ErCd2Ga2 (I4/mmm, No. 139) was studied in PBEsol, quasi-harmonic to first order, at constant pressure, with the electrons' part, if any, where its heat capacity at constant pressure at 300 K by PBEsol equals 125.0 J/(mol K). diamond-cubic Ge (Fd-3m) was studied in GGA-PBEsol, where its mean linear thermal expansion coefficient at 300 K equals 6.331 10⁻⁶/K, its mean Grüneisen parameter at 300 K equals 0.758, its heat capacity at constant pressure at 300 K equals 23.25 J/(mol K) and its entropy at 298.15 K equals 32.41 J/(mol K). Experimentally, it has a linear thermal expansion coefficient of 5.8 10⁻⁶/K (300 K), a Grüneisen parameter of 0.8 (thermal Grüneisen parameter), a heat capacity of 22.5 J/(mol K) (diamond, 273 to 373 K) and a standard entropy of 31.1 J/(mol K) (298.15 K, evaluated compilation). Within GGA-PBEsol, rock-salt HfC (Fm-3m) is found to have a mean linear thermal expansion coefficient at 300 K of 5.324 10⁻⁶/K, a mean Grüneisen parameter at 300 K of 1.594, a heat capacity at constant pressure at 300 K of 37.90 J/(mol K) and an entropy at 298.15 K of 38.80 J/(mol K). When HfC (Fm-3m) is measured, the linear thermal expansion coefficient is 6.66 10⁻⁶/K, the heat capacity is 37.4 J/(mol K) (B1) and the standard entropy is 39.5 J/(mol K) (cubic, 298 K). Within a learned potential, harmonic, on a structure that the potential relaxed and DFT didn't, Ba2ZrTiO6 (Fm-3m, No. 225) is found to have a ratio of the lowest phonon gap's upper edge to its lower (1 if there is no gap) by a learned potential of 1.39, a zero-point energy by a learned potential of 56.4 meV per atom and a vibrational entropy at 298 K by a learned potential of 225 J/(mol K).